Laboratory data

Q: What unit cell volume has been measured for InMg3 (hR16, R-3m, hexagonal axes, 48 atoms per cell, composition In21Mg79)?
A: 1075 Å³.

Task: give the experimental result for SmCrO3 (Pm-3m, Z = 1, diffraction).
Answer: unit cell volume 57.51 Å³

Task: give the experimental result for Ba2CaC6N6O6 (R-3, hexagonal axes, Z = 3, 153 K, diffraction).
Answer: unit cell volume 776.2 Å³

Q: What unit cell volume has been measured for Ga2Sn2S5 (Pna21, 36 atoms per cell, diffraction)?
A: 839.8 Å³.

Task: give the experimental result for SiC (α, P63mc, 12 atoms per cell).
Answer: unit cell volume 124.2 Å³

Q: What unit cell volume has been measured for Na5GaO4 (Pbca, 80 atoms per cell, diffraction)?
A: 1103 Å³.

Task: give the experimental result for NaBe4SbO7 (E9_2, P63mc, 26 atoms per cell).
Answer: unit cell volume 226 Å³

Q: What unit cell volume has been measured for Cu2In (Ni2In type, P63/mmc, Z = 2)?
A: 83.19 Å³.

Task: give the experimental result for CaHfS3 (Pnma, Z = 4, quoted experimental cell).
Answer: unit cell volume 434.2 Å³

Task: give the experimental result for CaO (lime, rock-salt, Fm-3m, Z = 4).
Answer: unit cell volume 111.1 Å³

Task: give the experimental result for CaCu5 (CaCu5 type, P6/mmm, 6 atoms per cell).
Answer: unit cell volume 91.21 Å³

Task: give the experimental result for InP (sphalerite, F-43m, 8 atoms per cell, 298 K).
Answer: unit cell volume 202.1 Å³

Q: What unit cell volume has been measured for IrO2 (rutile, P42/mnm, 6 atoms per cell)?
A: 64.07 Å³.

Task: give the experimental result for PaCl4 (I41/amd, Z = 4, diffraction).
Answer: unit cell volume 525 Å³

Q: What unit cell volume has been measured for BaBiO3 (R-3, hexagonal axes, Z = 6, diffraction)?
A: 497.3 Å³.

Q: What unit cell volume has been measured for GdPt2Ge2 (CeAl2Ga2 type, I4/mmm, 10 atoms per cell)?
A: 185.7 Å³.